[DFT-r2SCAN] GeO2 in I41/amd, temperature: 300, grain: 20: c-axis κ_lat at room temperature from first-principles Boltzmann transport (r²SCAN) = 33.11 W/(m·K); vs experiment: GeO2 (P42/mnm): thermal conductivity 52.9 W/(m K) (film, 1100 nm, along c, 300 K, time-domain thermoreflectance)
[DFT-r2SCAN] Ga2AlPSb2 in I-4m2: mean atomic volume = 26 Å³/atom
[DFT-r2SCAN] Mg5Ag6Au in Immm: electronic density of states N(EF) with SO coupling = 0.28 per eV per atom
[r2SCAN+U shifted to the HSE06 gap] Ca2TiVO6 in P2_1/c: computed absorption onset relative to the band gap = 0.27 eV, optical absorption edge at 10 μm⁻¹ (direct transitions only) = 2.64 eV, direct optical absorption coefficient α at λ = 589 nm = 0.00 per μm, photovoltaic efficiency limit of a 0.5 μm film from direct optical transitions = 12.3 %
[r2SCAN+U] Ca2MnTaO6 in P21/m, at 300 K: phononic part of the thermal conductivity for heat flow along the crystallographic a axis = 4.5 W/(m·K), κL along b = 5.6 W/(m·K), κL,c = 4.2 W/(m·K)
[DFT-PBEsol] Ba2In6BiSb in Amm2: mean atomic volume = 31 Å³/atom
[DFT-r2SCAN] CoNiCu2 in R3m: formation energy per atom = 0.1 eV per atom
[DFT-r2SCAN] UIn3 in Pm-3m: Bader partial charge averaged over U sites = 1.14 e, Bader partial charge averaged over In sites = -0.38 e